* Rb2(NO2)(OH)·H2O (space group Pm): HSE theoretical least direct gap 4.35 eV
* Nb2Sc3Li3C4 (space group P-3m1): GGA-PBEsol density 3.51 g/cm³, states at Fermi level 0.40 per eV per atom
* SrSi7P10 (space group P1): r²SCAN shear modulus 36.3 GPa, Young's modulus 90 GPa
* cooperite (platinum(II) sulfide), -1.5% biaxial strain in the (001) plane: PET-OMat-S (machine-learned potential) energy relative to the unstrained cell 3.374 meV/atom, mean in-plane stress, positive in tension -1.987 GPa
* Li2MoO4 (lithium molybdate) (space group C2): r²SCAN density 3.05 g/cm³, energy above competing phases 36 meV/atom, cohesive energy 5.16 eV/atom; vs observed: Li2MoO4 (R-3): density = 3.03 g/cm³ (single crystal)
* AlB2-type niobium diboride, +1% uniaxial strain along [0001], other dimensions held: r²SCAN density of states within about 0.2 eV of the Fermi level 0.334 states/eV per atom, mean Fermi velocity 8.472 10⁵ m/s, Drude plasma energy (mean over directions) 8.655 eV, Drude plasma energy (in the basal plane) 8.575 eV, Drude plasma energy (along c) 8.812 eV, resistivity times mean free path, ρλ (mean over directions) 5.997 10⁻¹⁶ Ω m²
* LiInI4O12 (space group P-1): HSE06+D3 volume 15 Å³/atom
* Zr5HfN6 (space group P2/m), O_{N} (site 2 of 4), 1 in 12: GGA-PBEsol substitution energy -1.3 eV
* IrHfSi (space group P2_13): GGA-PBE energy of formation -0.7 eV/atom
* HfZrO4 (space group P-4m2), -2% biaxial strain in the (001) plane: AM05 energy relative to the unstrained cell 16.89 meV/atom, mean in-plane stress, positive in tension -12.27 GPa
* zinc-blende GaP (space group F-43m), -1% biaxial strain in the (111) plane: PBE+D3(BJ) volume 20 Å³/atom; vs observed: unstrained GaP (F-43m): volume = 20.24 Å³/atom (diffraction)
* InGaPAs (space group R3m), (11-20) surface, 6.1 Å film: WC surface electron affinity 4.7 eV
* Co3(BO3)2 (space group Pnnm): r2SCAN+U density 4.67 g/cm³, energy above competing phases 10 meV/atom
* SrBa3N2Br2 (space group Pm): DFT-LDA (remark: doubtful: it includes the strain energy of another functional's geometry) energy of mixing from Sr2NBr and Ba2NBr in the R-3m structure 11.85 meV/atom
* GeO2 (germania) (space group I-42d): HSE theoretical band gap 5.8 eV; vs observed: GeO2 (rutile, P42/mnm): band gap = 4.68 eV
* orthorhombic SRO, (001) surface plane, 8.4 Å film: GGA-PBE surface energy 1.0 J/m2